Simulation summary

C15 ScAl<sub>2</sub>
functional: r2SCAN
formation energy: -0.53 eV per atom
experimental value: formation enthalpy -141.6 kJ/mol, or -0.4892 eV/atom (reaction calorimetry)

BiInO3 in C2/c
functional: r2SCAN
shear modulus: 44.6 GPa
Young's modulus: 114 GPa
Poisson ratio: 0.28
density: 8.43 g/cm³
hydrostatic bulk modulus: 81.8 GPa
universal anisotropy index: 0.33

CaSn<sub>4</sub>Se<sub>5</sub> in R-3m, #166
functional: PET-OMat-S (machine-learned potential)
lowest optical phonon at the zone centre (negative if imaginary): 11.41 cm⁻¹

CoNSe in C2/m, #12
functional: r2SCAN+rVV10
magnetic moment: 0.00 μB per atom

Fe<sub>2</sub>RhPt<sub>2</sub> in C2/m, #12
functional: r2SCAN with spin–orbit coupling
spin magnetisation: 1.34 T

orthorhombic calcium silicon nitride, N self-interstitial
functional: r2SCAN with HSE06 band edges
remark: further charges may be stable
transition level above valence band (-1/-3): 3.59 eV
transition level below conduction band (-1/-3): 1.15 eV

C<sub>6</sub>H<sub>9</sub>AlF<sub>3</sub>NO in P2<sub>1</sub>/c, #14
functional: rVV10
remark: doubtful: two programs disagree under rVV10
volume: 9.8 Å³ per atom

BaCoZn<sub>2</sub>Ge in P4/mmm, #123
functional: r2SCAN
log moment slope with log volume: 2.77
hydrostatic bulk modulus: 66.7 GPa

GdTaO<sub>4</sub>(11-1) [P2/c] grown on HfO<sub>2</sub>(11-1) [P2<sub>1</sub>/c]
functional: r2SCAN+rVV10 with HSE06 band edges
remark: 4f levels left out
valence offset (film less substrate): -0.52 eV
conduction offset (film less substrate): -0.59 eV

dinickel germanide in P6<sub>3</sub>/mmc, #194, -2% biaxial strain in the (0001) plane
functional: r2SCAN
lowest optical phonon at the zone centre (negative if imaginary): 93.57 cm⁻¹

BiTeO<sub>4</sub> in Cc, #9
functional: r2SCAN shifted to the HSE06 gap
refractive index at 589 nm (along b): 2.28
refractive index at 589 nm (at 3° from c): 2.28
refractive index at 589 nm (nearly perpendicular to the bc plane): 2.39

HfTa2Mo in P4/mmm
functional: r2SCAN
reflectance (450 nm): 53 %
reflectance (550 nm): 55 %
reflectance (633 nm): 56 %
reflectance (650 nm): 56 %

Mg<sub>4</sub>Au<sub>5</sub>In in P4/mmm, #123
functional: r2SCAN
Poisson ratio: 0.40
density: 11 g/cm³
hydrostatic bulk modulus: 88.7 GPa
longitudinal sound speed: 3.21 km/s

ZrSnBi(1 0 1) in P4/nmm, #129, top layer Bi, then Sn
functional: r2SCAN+rVV10
tensile surface stress averaged over directions: 1.4 N/m

ZrSiS(001) [P4/nmm]/AlN(10-10) [P6<sub>3</sub>mc] junction
functional: r2SCAN+rVV10
remark: this method failed a lab check: work of separation
work of separation: 0.609 J/m²

Na<sub>2</sub>Si<sub>25</sub>C<sub>24</sub>H<sub>15</sub>I in P1, #1
functional: HSE06
calculated band gap with spin-orbit coupling: 3.19 eV

Au5ZnAl2 in C2/c
functional: r2SCAN
quadrupole coupling size (Al): 4.33 MHz
highest NQR line (Al): 1.15 MHz

Rb<sub>2</sub>NaMnO<sub>4</sub> in P2<sub>1</sub>/m, #11
functional: r2SCAN+U
highest phonon frequency: 858 cm-1
highest longitudinal phonon frequency at gamma: 855 cm-1
mean phonon frequency: 283 cm-1
Debye temperature of the mean phonon frequency: 544 K
widest phonon gap: 375 cm-1
zero point energy: 52.7 meV/atom

a-Ge<sub>15</sub>In<sub>13</sub>Se<sub>72</sub>
functional: r2SCAN+rVV10
remark: a learned potential made the glass
mean Born charge (Ge): 2.48 e
mean Born charge (In): 2.84 e
mean Born charge (Se): -1.03 e

Ca<sub>4</sub>Tc<sub>5</sub>O<sub>20</sub>(0 0 1) in I4<sub>1</sub>/a, #88
functional: r2SCAN
adsorption energy of whole H2 in r2SCAN: -0.10 eV

VHg<sub>5</sub>Ag<sub>2</sub> in I4/mmm, #139
functional: PBEsol+DMFT
largest lasting moment of a d shell in the paramagnet: 3.820 μB
largest instantaneous moment of a d shell: 3.959 μB

lanthanum scandium gallium garnet in Ia-3d, #230
functional: r2SCANh, of the electrons alone, at long wavelengths
birefringence: 0.000
refractive index: 1.959

neptunium trifluoride in P6<sub>3</sub>/mmc, #194
functional: AM05+U
largest spin moment on one atom: 4.041 μB

double perovskite Ba2CoWO6
functional: GW (G0W0 from r2SCAN)
calculated least direct gap: 2.64 eV
calculated band gap with spin-orbit coupling: 2.33 eV
quasiparticle weight at valence top: 0.64
quasiparticle weight at conduction bottom: 0.67
experimental value: band gap 2.46 eV (powder, diffuse reflectance)

palladium acetate in P2<sub>1</sub>/m, #11
functional: r2SCAN+rVV10
electrons per atom (filled shells, Pd 4d): 8.6
band centre from the valence band top (filled shells, Pd 4d): -2.88 eV
electrons per atom (filled shells, H 1s): 0.6
band centre from the valence band top (filled shells, H 1s): -6.41 eV
electrons per atom (filled shells, C 2p): 2.5
band centre from the valence band top (filled shells, C 2p): -6.75 eV

C<sub>6</sub>H<sub>18</sub>CoHgN<sub>4</sub>S<sub>5</sub>Sb<sub>2</sub> in P-1, #2
functional: r2SCAN+rVV10
electron mass within layers: 28 m_e
electron density of states mass: 13 m_e
effective density of conduction states at 300 K: 1.2e+21 per cm³
distance to the next conduction band of its spin: 0.12 eV
hole mass: 8.5 m_e
hole mass within layers: 9.5 m_e

CsDyMo2O8 in P2/c, at 300 K
functional: r2SCAN
median free path (heat carriers): 2.7 nm
median speed (heat carriers): 1.6 km/s
median lifetime (heat carriers): 2.2 ps

double perovskite Ca<sub>2</sub>FeWO<sub>6</sub> in P2<sub>1</sub>/c, #14
functional: r2SCAN+U
formation energy: -2.68 eV per atom

Rb<sub>2</sub>TlNpS<sub>4</sub> in P2/m, #10
functional: r2SCAN+rVV10
magnetic moment: 0.00 μB per atom

CrB-type niobium monoboride
functional: r2SCAN
density: 7.54 g/cm³
cohesive energy: 7.16 eV/atom
states at Fermi level: 0.233 per eV per atom
experimental value: density 7.5 g/cm³

YbCr<sub>2</sub>Si<sub>2</sub> in I4/mmm, #139, Ca-on-Yb substitution, 1 in 5
functional: PBEsol+SOC
remark: 4f moments left out
density of states within about 0.4 eV of the Fermi level: 0.865 states/eV per atom
net spin moment of the cell: 1.887 μB
largest spin moment on one atom: 0.205 μB
largest orbital moment on one atom, in size: 0.002 μB

SrCo<sub>3</sub>(CO<sub>3</sub>)<sub>4</sub> in R3, #146
functional: r2SCAN+U
magnetisation: 0.16 T